CuMnO2 (C2/m)
functional: revPBE+D3
Mn spin moment: 3.12 μ_B
experiment: ordered moment = 3.03 μB (for Mn, roughly, at 4 K, by neutron diffraction, on a powder)

Cu2CdSiSe3S (Cm), F_{S} defect, in the growth environment that most promotes this defect
functional: r2SCAN with HSE06 band edges
formation energy E_f of the defect with charge +1 for a Fermi level at the top of the valence band: 0.68 eV
formation energy E_f of the defect with charge -1 for a Fermi level at the top of the valence band: 3.72 eV

YAgO2 (Pnma)
functional: r2SCAN
volume per atom: 14.7 Å3/atom

Li2GeTeO6 (R3)
functional: r2SCAN
volume per atom: 10.4 Å3/atom

Nb4VN6 (P-6c2), double counting: fixed, bands: pbesol, kelvin: 600
functional: PBEsol+DMFT at 600 K with a fixed double counting, paramagnetic
computed paramagnetic-phase band gap from dynamical mean-field theory: 0.0 eV
effective mass enhancement from dynamical mean-field theory: 1.94
Sommerfeld coefficient γ per formula unit from DMFT: 33.5 mJ/(mol K²)
largest long-time local moment (z component, paramagnetic DMFT): 1.00 μ_B
largest DMFT instantaneous local moment m_inst along the spin quantisation axis: 1.89 μ_B

junction between Ge0.4375Si0.5625 and Sn0.125Si0.875 on Si0.5Ge0.5(001)
functional: HSE06 with spin–orbit coupling
CBM of Sn0.125Si0.875 relative to Ge0.4375Si0.5625: -0.107 eV
VBM of Ge0.4375Si0.5625 relative to Sn0.125Si0.875: -0.005 eV
computed band gap of Ge0.4375Si0.5625: 0.955 eV
computed band gap of Sn0.125Si0.875: 0.844 eV

HfRhCuSn (F-43m)
functional: HSE06
computed smallest valence-to-conduction band separation at the same k-point: 1.42 eV
computed SOC-corrected band gap: 0.00 eV

TlPS2Se2 (C2)
functional: TM
volume per atom: 26.2 Å3/atom

BaBi2O6 (Fddd), p-type transport
functional: r2SCAN with spin–orbit coupling
S (300 K, doping 1e+18 cm⁻³): 627 μV/K
S (300 K, doping 1e+19 cm⁻³): 429 μV/K
S (300 K, doping 1e+20 cm⁻³): 238 μV/K
S (300 K, doping 1e+21 cm⁻³): 88 μV/K

NiCoCrO4 (P4122)
functional: r2SCAN+U
Co NQCC (absolute value): 153 MHz
highest Co NQR frequency: 32.4 MHz
Cr-site Vzz: -0.77 ×10²¹ V/m²
asymmetry parameter of the electric field gradient at Cr: 0.82
Cr NQCC (absolute value): 2.79 MHz
highest Cr NQR frequency: 1.54 MHz

Sr2CdAsSb (Cmc21)
functional: r2SCAN
lowest zone-center optical phonon frequency (negative if imaginary): 51.34 cm^-1

BaSr3S4 (Cmmm)
functional: r2SCAN and r2SCAN+rVV10
high-frequency dielectric constant ε∞: 4.34
ionic dielectric constant: 6.67
n: 2.08
optical birefringence: 0.002
sub-bandgap reflectance: 0.124
electronic polarizability: 28.8 Å³ per formula unit